First-principles data

At the GGA-PBEsol level, Ba2OsInO6 [Fm-3m] (remark: not the ground state) shows a mean atomic volume of 13.8 Å³ per atom.

At the r2SCAN+rVV10 level, CuRh2Ba6 [C2/m] shows an energy cost of exfoliation per unit area (ΔE_exf) of 29.9 meV Å⁻², an energy cost per atom of exfoliating a layer of 176 meV/atom, a single-layer electronic density of states at the Fermi energy of 0.55 per eV per atom, a monolayer work function of 2.18 eV and an overall nucleus-to-nucleus thickness of the 2D sheet of 3.38 angstrom.

According to r²SCAN, Sn on La's site in amorphous La2O3 (mean over sites) (remark: the same calculation in HSE06 failed its lab check; a learned potential made the glass) has a (1+/0) level relative to the valence band maximum of 2.76 eV, a (0/1−) level relative to the valence band maximum of 1.44 eV and a (1+/1−) level relative to the valence band maximum of 2.10 eV.

According to r2SCAN+U, CsVOF3 [Pbam] has an electron occupation of the 2p subshell per fluorine atom of 5.7 and a fluorine 2p band centre (filled states only, valence band top at zero) of -4.39 eV.

At the r2SCAN + spin-orbit coupling level, electron carriers in stannite SnHgCu2S4 (remark: The undoped crystal's own electrons and holes change the coefficient by 10 μV/K or more up to 10¹⁸ per cm³ at 300 K, up to 10¹⁹ at 600 K and up to 10¹⁹ at 900 K, and the second set's often at heavier doping and lower temperature too. Those values hang on the gap, and on giving electrons and holes the same relaxation time. r2SCAN usually makes a gap too narrow. HSE06 gives these bands a gap of 0.70 eV) shows a Seebeck coefficient at 600 K and a carrier concentration of 1e+18 cm⁻³ of -56 uV/K, a Seebeck coefficient at 600 K and a carrier concentration of 1e+19 cm⁻³ of -83 uV/K and a Seebeck coefficient at 600 K and a carrier concentration of 1e+20 cm⁻³ of -64 uV/K.

At the r2SCAN+rVV10 level, a P4/mmm PdHg(111)/I-4 Cu2ZnGeTe4(001) junction (remark: this method failed a lab check: work of separation) shows an interfacial work of separation of 1.76 J m⁻².

According to r2SCAN+rVV10, SnSr4Te5 [I4] has an electron occupation of the 5s subshell per tin atom of 1.9, a tin 5s band centre (filled states only, valence band top at zero) of -5.41 eV, an electron occupation of the 5p subshell per tin atom of 1.9, an electron occupation of the 5s subshell per tellurium atom of 1.8, a tellurium 5s band centre (filled states only, valence band top at zero) of -10.12 eV and an electron occupation of the 5p subshell per tellurium atom of 5.2.

According to HSE06+BSE, lanthanum yttriate (LaYO3) [P-3m1] (+1% uniaxial strain along [0001]) (remark: doubtful) has a binding energy E_b of the lowest-energy direct exciton of 0.509 eV and an index of refraction at 589 nm (excitons included) of 2.155.

At the MEAM (force field) level, CsCl-type MnNi (+1% biaxial strain in the (001) plane) shows a mean atomic volume of 11.6 Å³ per atom. Experiment gives unstrained MnNi (Pm-3m) a volume of 13.23 Å³/atom (diffraction).

According to PET-OMat-S+D3(BJ) (machine-learned potential), As4Te2S [R-3m] (remark: doubtful: it relaxed to a cell whose proportions differ from the given one's by over 8%) has an incompressibility of 55 GPa.

At the r2SCAN+rVV10 level, BiMgRb [P4/nmm] shows an electron effective mass m* of 0.10 mₑ.

At the r2SCAN+rVV10 with HSE06 band edges level, a Bi-on-S substitution in molybdenite (moly disulfide) [P6_3/mmc] shows a ZPL of the conduction-band-to-defect transition (initial charge state 0) of 1.15 eV, a relaxation energy for electron capture in charge state 0 of 0.07 eV, a luminescence band maximum for radiative capture of an electron by the defect with charge 0 of 1.08 eV and a FWHM at 300 K of the luminescence from electron capture by a centre of charge 0 of 0.14 eV.

According to r²SCAN, CaZn2As2O8 [P-1] has a main component V_zz of the EFG tensor at Ca of -1.84 ×10²¹ V/m², an asymmetry parameter η of the Ca EFG tensor of 0.87, a magnitude of C_Q(Ca) of 1.82 MHz and a max. NQR freq. (Ca) of 0.358 MHz.

At the r2SCAN+rVV10 with HSE06 band edges level, the Se vacancy in K4GeSe4 [P-43n] (site 24i at 0.1 0.35 0.61) (remark: further charges may be stable) shows a FWHM at 300 K of the luminescence from electron capture by a centre of charge +1 of 0.50 eV.

According to r²SCAN, KP4N7 [Pmn2_1] has a first-neighbor distance r(P–N) of 1.58 angstrom and a first-neighbor distance r(K–N) of 2.84 angstrom.

At the HSE level, Ta2Mg2O7 [C2/m] shows a calculated smallest direct gap of 5.805 eV, a reciprocal of the direction-averaged inverse hole effective mass of 1.540 mₑ, a G_VRH of 31.64 GPa, a polycrystalline Young's modulus (Hill) of 86.82 GPa, a Poisson's ratio ν_H in the Hill approximation of 0.372 and a longitudinal wave speed c_L in a polycrystal of 5.171 km/s.

According to r²SCAN, a Ga4Ba(112) slab [I4/mmm] (Ga-terminated, with BaGa2 beneath) has a surface energy γ of 0.71 J m⁻².

At the r²SCAN level, Ta2ScO6 [P321] shows a Fermi velocity (RMS average) of 1.37 10⁵ m/s, a plasma frequency along the a axis of 0.95 eV, an unscreened plasma frequency along b of 0.95 eV and an unscreened plasma frequency along c of 1.51 eV.

At the SOGGA level, cubic inverse perovskite Sr3GeO shows a lowest q = 0 optical phonon frequency ν_opt (minus sign if imaginary) of 70.71 1/cm.

At the r2SCAN+rVV10 level, Ta2Se [P4/nmm] shows a vib. free energy (50 K) of 27 meV/atom, a vib. free energy (100 K) of 22 meV/atom, a vib. free energy (200 K) of 2 meV/atom, a vib. free energy (298 K) of -30 meV/atom, a vib. free energy (600 K) of -172 meV/atom and a vib. free energy (1000 K) of -419 meV/atom.

According to r²SCAN, TaZrAs [I4/mmm] has an interband ε_2 averaged over 800–2500 nm of 33.

At the r²SCAN level, NbGdNaKO5 [P4/nmm] shows an in-plane (ab) hole effective mass of 0.94 mₑ.

According to r2SCAN+rVV10, a Pnma Sb2Se3(100)/I4mm Pb2ZrTiO6(110) [perovskite (100)] junction has an interfacial work of separation of 0.39 J m⁻², a minimum interfacial distance of 2.73 angstrom and an interface dipole of -0.18 eV.

At the r²SCAN level, Ga4CuLa5 [P4/mmm] shows a main component V_zz of the EFG tensor at Cu of -1.84 ×10²¹ V/m², an asymmetry parameter η of the Cu EFG tensor of 0.00, a magnitude of C_Q(Cu) of 9.80 MHz and a max. NQR freq. (Cu) of 4.90 MHz.